cubic IrSbTe [P213, No. 198]
functional: r2SCAN+D4
average volume per atom: 22 Å³/atom

cuprite (cuprous oxide), (111)-oriented surface, film 4.9 angstroms in thickness
functional: r²SCAN
surface ionisation energy: 5.2 eV
lab value: surface ionisation energy = 5.78 eV ((111) face, 90 K, 6 eV laser photoemission)

orthorhombic Cu3In7Sn2S16 [Pmm2, No. 25]
functional: r²SCAN
high-frequency dielectric constant: 8.49
lowest optical phonon frequency: 53 cm-1
highest Γ-point phonon frequency including LO–TO splitting: 366 cm-1
greatest of the three principal refractive indices: 2.95
average transverse effective charge of indium: 3.40 e

rhombohedral GaBAsSb [R3m, No. 160]
functional: r²SCAN
E_form: 0.0 eV/atom

hcp Y [P63/mmc], +1.5% biaxial strain in the (0001) plane, other dimensions held
functional: r²SCAN
in-plane ρλ product: 17.36 10⁻¹⁶ Ω m²
product of resistivity and electron mean free path along the c direction: 6.514 10⁻¹⁶ Ω m²
energy relative to the unstrained structure: 4.692 meV/atom
average in-plane normal stress (+ tensile, − compressive): 1.504 GPa

Co2Ni3CuAl6 [Cm]
functional: GGA-PBE
a-axis lattice constant: 12.22 Å
unit cell dimension b: 4.100 Å
lattice constant c: 7.074 Å
calculated density: 5.921 g/cm^3
mean distance to the closest neighbouring atom: 2.474 Å
conventional-cell β: 124.8 degrees

rhombohedral thallium bismuth sulfide [R-3m, No. 166], 4 GPa
functional: PET-OMAD-S (machine-learned potential)
Hill-averaged shear modulus GH: 25.92 GPa
Young's modulus (Voigt–Reuss–Hill average): 68.37 GPa
second-order elastic constant C11: 103.2 GPa
second-order elastic constant C12: 37.77 GPa
second-order elastic constant C13: 52.70 GPa
second-order elastic constant C33: 75.75 GPa

tetragonal Mg2CrH8 [I-42m, No. 121]
functional: GGA-PBEsol
calculated density: 2.22 g/cm^3

tetragonal Sr3Fe2O5Br2 [I4/mmm, No. 139]
functional: r2SCAN+rVV10
magnetic moment: 0.0 Bohr magnetons per atom

LuIr2Ge2 [I4/mmm]
functional: r²SCAN
photon-energy span of the hyperbolic band: 0.00 eV
CIE 1976 a,b chroma: 6
color coordinate L*: 73
color coordinate a*: 6
b*: 2
smallest eigenvalue of the plasma frequency tensor: 3.73 eV

CsCl-type thallium iodide [Pm-3m, No. 221]
functional: r2SCAN+rVV10
effective hole mass mh* along the direction of largest mass: 0.57 mₑ
vertical energy spacing from the valence band edge to the next band below: 1.51 eV
minimum energy separation to the next conduction band for states near the CBM: 0.00 eV
minimum splitting between the top two valence bands near the VBM: 0.34 eV

tetragonal CaPtGe [I41md, No. 109]
functional: r²SCAN
signed distance to the hull of all other phases (positive above): 13 meV/atom
DOS at the Fermi level: 0.42 per eV per atom

tetragonal YScGa2N4 [P4mm, No. 99]
functional: GGA-PBEsol
remark: doubtful
average electron effective mass: 0.26 mₑ

monoclinic Fe5B2 [C2/c, No. 15]
functional: GGA-PBE
calculated density: 7.41 g/cm^3
signed distance to the hull of all other phases (positive above): 36 meV/atom
E_coh: 5.53 eV/atom
DOS at the Fermi level: 0.63 per eV per atom

orthorhombic CoOsIr [Ama2, No. 40]
functional: r²SCAN
maximum magnetic moment on an individual atom: 1.56 μB
saturation magnetization: 0.44 T
magnitude of the spin polarisation P at the Fermi energy: 9 %
ferromagnetic stabilization energy relative to the lowest competing magnetic order: 7 meV per magnetic atom

BaPtP [P213]
functional: r²SCAN
r2SCAN plasma frequency: 1.66 eV
r2SCAN resistivity of a square wire of width 8 nm at 300 K: 201.2 μΩ-cm
phonon-limited resistivity at 77 K from the Ziman formula (r2SCAN): 21.18 μΩ-cm
phonon-limited (1/ρ)(dρ/dT) at T = 300 K: 0.37 % per K
Drude momentum relaxation time at T = 300 K calculated with r²SCAN: 13.0 fs
maximum-to-minimum directional resistivity ratio from the r²SCAN functional: 1

cubic Zr3Al [Pm-3m, No. 221]
functional: PBEsol with the coupling to phonons
γ: 8.43 mJ/(mol K²)

cubic TiRh3B [Pm-3m, No. 221]
functional: r²SCAN
calculated density: 9.22 g/cm^3
signed distance to the hull of all other phases (positive above): 159 meV/atom
DOS at the Fermi level: 0.164 per eV per atom

MoSi2-type OsAl2
functional: PBEsol on HSE06 bands + spin-orbit coupling
directionally averaged electron mobility at 300 K: 107.2 cm2/V·s
basal-plane electron mobility at 300 K: 99.10 cm2/V·s
electron mobility parallel to c at 300 K: 123.4 cm2/V·s
300 K electron mobility averaged within the strain plane: 111.2 cm2/V·s
μe,⊥(300 K) along the strain-plane normal: 99.10 cm2/V·s

NaCdBi [Pnma]
functional: r²SCAN
calculated density: 6.62 g/cm^3
E_coh: 1.82 eV/atom
DOS at the Fermi level: 0.03 per eV per atom

tetragonal CaPt2O4 [P42/mmc, No. 131]
functional: r2SCAN+rVV10
E_form: -1.4 eV/atom

tetragonal Mo2RuSb7 [I4/mmm, No. 139]
functional: HSE
computed smallest valence-to-conduction band separation at the same k-point: 0.88 eV

tetragonal CsRe2P2 [I4/mmm, No. 139]
functional: r2SCAN+rVV10
E_form: -0.3 eV/atom

Cd2GeTe4 [I-42m]
functional: r2SCAN+rVV10
calculated density: 5.57 g/cm^3
E_coh: 2.68 eV/atom